When the (11-20) face of AlBAs2 [R3m] (9.2 Å thick film) is calculated with optB88-vdW, the surface electron affinity is 4.49 eV.
When Zn4SnSiO8 [I-4] is calculated with AM05 (remark: doubtful), the hole mass (harmonic mean over directions) is 3.077 m_e.
When KBaB5O9 [P21/c] is calculated with r2SCAN+D4, the volume is 12.3 Å³ per atom. Experimentally, it has a volume of 12.29 Å³/atom (296 K, diffraction).
We ran DFT-r2SCAN on Mg2HfZr [P21/m] and found that its mean Bader charge (Mg) is 0.51 e, its mean Bader charge (Hf) is -1.02 e and its mean Bader charge (Zr) is -0.01 e.
We ran r2SCAN with HSE06 band edges on an yttrium substitutional on silicon in α-silicon nitride (6c lattice site at (0.08, 0.51, 0) in reduced coordinates) and found that its zero phonon line (electron capture at charge 0) is 4.36 eV, its relaxation energy (electron capture at charge 0) is 1.57 eV, its emission peak if radiative (electron capture at charge 0) is 2.80 eV and its emission width at 300 K (electron capture at charge 0) is 0.83 eV.
We ran HSEsol on Pb3AsO4F3 [P1] and found that its computed smallest direct gap is 4.911 eV.
We ran DFT-r2SCAN on SrBi2O6 [P63/mcm] and found that its electron Frohlich coupling is 1.77, its electron polaron binding is 92 meV, its electron polaron mass is 0.62 m_e, its hole Frohlich coupling is 3.74, its hole polaron binding is 205 meV and its hole polaron mass is 5.6 m_e.
When In3Al3NP5 [P3m1] (under an applied pressure of 1.5 GPa) is calculated with GFN1-xTB (tight binding), the volume is 21.9 Å³ per atom.
We ran DFT-r2SCAN on FeNiAl2 [P4/mmm] and found that its colour CIELAB (L*) is 77 and its colour CIELAB (a*) is 2.
When C11H10O3N2S [Cm] is calculated with DFT-HSE06, the computed band gap is 5.16 eV.
We ran DFT-r2SCAN on Ti2ZnIn [P4/mmm] and found that its shear modulus is 65.7 GPa, its Young's modulus is 163 GPa, its Poisson ratio is 0.24, its density is 6.60 g/cm³, its hydrostatic bulk modulus is 105 GPa and its universal anisotropy index is 1.1.
We ran SevenNet-l3i5 (machine-learned potential) on ScPt6Bi [P4/mmm] and found that its lowest optical phonon at the zone centre (negative if imaginary) is 55.58 cm⁻¹.
We ran PBEsol + spin-orbit coupling on ThCu2 [P6/mmm] and found that its superconducting gap is 0.10 meV, its London penetration depth is 55 nm, its coherence length is 590 nm, its Sommerfeld coefficient with phonon enhancement is 7.7 mJ/(K² mol of formula units), its states of both spins at Fermi level is 0.72 per eV per atom and its plasma energy is 4.4 eV.
We ran DFT-HSE06 on the Al 2p3/2 level in Ga3AlN4 [Cm] and found that its binding energy from the valence band top is 71.25 eV.
When Sr8PdGe2 [C2/m] is calculated with DFT-r2SCAN, the mean interband ε2 from 800 to 2500 nm is 21.
When F-43m CdSe(100) on P-4m2 AlInAs2(001) [zincblende (100)], fit 4 is calculated with r2SCAN+rVV10 with HSE06 band edges (remark: not checked against measurements), the valence offset (film less substrate) is -0.51 eV and the conduction offset (film less substrate) is -0.51 eV.